Computed values

| formula | symmetry | functional | minimum vertical gap Eg,dir of the model's initial r²SCAN bands [eV] | experiment |
|---|---|---|---|---|
| SnRbI3 | R3c | DFT (r2SCAN) | 0.95 | - |
| SnMgN2 | I-42d | DFT (r2SCAN) | 1.54 | SnMgN2 (alloy, Fm-3m): band gap = 2.3 eV |